formula & symmetry & method & remark & bulk modulus [GPa] & measured \\
\hline
Sc$_{6}$PdP$_{2}$S$_{3}$ & C2/m, no. 12 & DFT-r2SCAN & - & 100 & - \\
monticellite (CaMgSiO$_{4}$) & - & DFT-HSE06 & - & 108 & bulk modulus = 113.4 GPa (monticellite, 298 K) \\
Co3Ag2Cu & C2/m & SevenNet-0 (machine-learned potential) & doubtful: it relaxed to a cell whose proportions differ from the given one's by over 8% & 135 & - \\
Hg$_{2}$CdTe$_{3}$ & Cc, no. 9 & r2SCAN+rVV10 & - & 43 & - \\
AgNbO$_{3}$ & R-3c, no. 167 & DFT-PBEsol & - & 193 & - \\
Sb3GaSe2S2Te2 & Cm & PET-OMAD-S+D3(BJ) (machine-learned potential) & - & 37 & - \\
CuZn2IrO6 & P21/c & DFT-r2SCAN & - & 152 & - \\
SrCa$_{2}$GeO & P4/mmm, no. 123 & DFT-r2SCAN & - & 59 & - \\
Bi$_{4}$V$_{2}$O$_{11}$ & P-1, no. 2 & DFT-r2SCAN & - & 54 & - \\
SrAgCrSe$_{3}$ & P2$_{1}$/m, no. 11 & DFT-r2SCAN & - & 54 & - \\
NaBaLaBr$_{6}$ & P3, no. 143 & MACE-MPA-0 (machine-learned potential) & - & 28 & - \\
EuAt$_{2}$ & P-3m1, no. 164 & r2SCAN+rVV10 & - & 13 & - \\
Y$_{7}$Ni$_{2}$Se$_{2}$ & Imm2, no. 44 & DFT-r2SCAN & - & 64 & - \\
SmCr$_{2}$Si$_{2}$ & P4/mmm, no. 123 & DFT-r2SCAN & - & 102 & - \\
Rh4SnSb & Cmcm & DFT-r2SCAN & - & 185 & - \\
LaRhIrGe2 & I-4m2 & DFT-r2SCAN & - & 133 & - \\
CuAu-type CuInS$_{2}$ & - & DFT-PBEsol & - & 76 & CuInS2 (I-42d): bulk modulus = 75 GPa \\
LaRuRhGa$_{2}$ & I-4m2, no. 119 & DFT-r2SCAN & - & 114 & - \\
YMg$_{11}$Cu & C2/m, no. 12 & DFT-r2SCAN & - & 45 & - \\
B3 BeS & - & DFT-r2SCAN & - & 97 & bulk modulus = 105 GPa \\
NaTe$_{2}$ & I4/mcm, no. 140 & DFT-r2SCAN & - & 27 & - \\
BaLa$_{2}$NbN$_{4}$ & Cmcm, no. 63 & DFT-r2SCAN & - & 103 & - \\
YHfN$_{2}$ & P4/mmm, no. 123 & DFT-r2SCAN & - & 219 & - \\
Cd3Hg2Te5 & R3m & Stillinger-Weber (force field) & - & 42 & - \\
CrNb$_{3}$Se$_{6}$ & P1, no. 1 & DFT-r2SCAN & - & 63 & - \\
BaSr$_{3}$Ag$_{4}$ & Pm, no. 6 & DFT-r2SCAN & - & 29 & - \\
HfZrGe$_{4}$ & Amm2, no. 38 & DFT-r2SCAN & - & 119 & - \\
A15 V$_{3}$Co & - & DFT-r2SCAN & - & 229 & - \\
Fe$_{3}$GaO$_{4}$F$_{4}$ & P2$_{1}$/m, no. 11 & r2SCAN+U & - & 150 & - \\
Co6AlGe & P4/mmm & DFT-r2SCAN & - & 161 & - \\
Cs$_{2}$CoS$_{2}$ & Ibam, no. 72 & r2SCAN+rVV10 & - & 26 & - \\
Sn$_{2}$MoF$_{8}$ & P-1, no. 2 & r2SCAN+U+rVV10 & - & 23 & - \\